| composition | unit-cell volume [Å³], measured |
|---|---|
| Co2MnSi (L21 full Heusler, Fm-3m, 16 atoms per cell) | 180.9 |
| DySb (cubic, Fm-3m, Z = 4) | 232.6 |
| YbPtIn (hexagonal, ZrNiAl-type, P-62m, 9 atoms per cell, single crystal, 300 K, single-crystal X-ray diffraction) | 185.6 |
| PdO (tetragonal, P42/mmc, Z = 2, 1968 measurement) | 49.43 |
| NiAg2O2 (R-3m, hexagonal axes, Z = 3, diffraction) | 177.3 |
| TlBiTe2 (CsCl2I type, R-3m, hexagonal axes, Z = 3) | 410.1 |
| NH7PbC3O2Br2 (P21/c, 64 atoms per cell, 82 K, diffraction) | 810.7 |
| ThCd2 (AlB2 type, P6/mmm, Z = 1) | 76.23 |
| UPt3 (P63/mmc, Z = 2) | 140.2 |
| MnO2 (pyrolusite, P42/mnm, Z = 2, 298 K, X-ray diffraction) | 55.16 |
| BaCdGaF7 (C2/c, 80 atoms per cell, 293 K, diffraction) | 1112 |
| Fe4N (cubic, Pm-3m, 5 atoms per cell) | 54.44 |